DFT results

| formula | space group | case | method | volume per atom [Å3/atom] | observed |
|---|---|---|---|---|---|
| Mg2WN3 | C2/c | - | SevenNet-l3i5 (machine-learned potential) | 12.0 | - |
| Sc6S2Se | C2/m | - | PET-MAD-S 1.6 (machine-learned potential) | 19.7 | - |
| C22H18Cr2HgO10 | P-1 | - | r2SCAN+rVV10 | 10.5 | - |
| Sc5AuS8 | F-43m | - | DFT-r2SCAN | 21.9 | - |
| Ti3Se | Cmcm | - | DFT-r2SCAN | 16.3 | - |
| Y2CuGa | P21/m | - | DFT-r2SCAN | 22.8 | - |
| LiVF4 | P21/c | - | r2SCAN+U | 10.8 | - |
| MgScSi2 | P4/mmm | - | DFT-HSE06 | 17.0 | - |
| MgAl10O16(NO2)6(NO3)6 | C2/m | spin-restricted | r2SCAN+rVV10 | 11.0 | - |
| barium metavanadate | C222 | - | N12 | 15.7 | - |
| Sc2AgZn | P4/mmm | - | PET-MAD-S 1.6 (machine-learned potential) | 19.4 | - |
| TaBS | P-3m1 | - | r2SCAN+rVV10 | 14.0 | - |
| Ca2PdPt5Al4 | Cmmm | - | HSEsol | 17.3 | - |
| titanium diselenide | Pbcn | under biaxial strain of -1.6% in the (001) plane | PET-OMAD-S (machine-learned potential) | 20.4 | unstrained TiSe2 (P-3m1): volume 21.80 Å³/atom (diffraction) |
| yttrium phosphate | P-4m2 | spin-restricted | DFT-r2SCAN | 15.9 | YPO4 (I41/amd): volume 11.90 Å³/atom (diffraction) |
| CaAgAl6 | P4/mmm | - | DFT-r2SCAN | 19.9 | - |